Simulation summary

Crystal & Symmetry & Case & Method & Result & lab value \\
\hline
YNi3Be2 & P6/mmm & - & r2SCAN meta-GGA & mean atomic volume 12 A^3/atom & - \\
hexagonal WC & P-6m2 & +2.4% uniaxial strain along [0001] & rev-vdW-DF2 & lowest zone-centre optic mode frequency (negative when imaginary) 535.6 cm-1 & - \\
Ca2Pt3As & R-3m & - & r2SCAN meta-GGA & N(E_F) 0.36 per eV per atom & - \\
TiTaVO6 & P42nm & - & r²SCAN+U & average Bader volume of Ti 6.8 Å^3; average Bader volume of Ta 8.9 Å^3; average Bader volume of V 7.9 Å^3; average Bader volume of O 12.4 Å^3 & - \\
C14H11CdClN4S & P-1 & - & r²SCAN+rVV10 & occupation n_4d per Cd atom 10; VBM-referenced center of mass of the occupied Cd 4d partial DOS -7.34 eV; occupation n_2p per C atom 2.6; VBM-referenced center of mass of the occupied C 2p partial DOS -5.43 eV; occupation n_2p per N atom 3.4; VBM-referenced center of mass of the occupied N 2p partial DOS -4.82 eV & - \\
Tl2Hg4Zn3Sn3O16 & P2 & - & r2SCAN meta-GGA & mean atomic volume 14 A^3/atom & - \\
erniggliite (Tl2SnAs2S6) & - & - & r²SCAN+rVV10 & occupation n_4s per As atom 1.7; VBM-referenced center of mass of the occupied As 4s partial DOS -10.61 eV; occupation n_4p per As atom 2.8; occupation n_3p per S atom 4.5; VBM-referenced center of mass of the occupied S 3p partial DOS -2.35 eV & - \\
SrV2O6 & C2/m & - & r2SCAN meta-GGA & mean atomic volume 15 A^3/atom & SrV2O6 (Pnma): volume 12.49 Å³/atom (diffraction) \\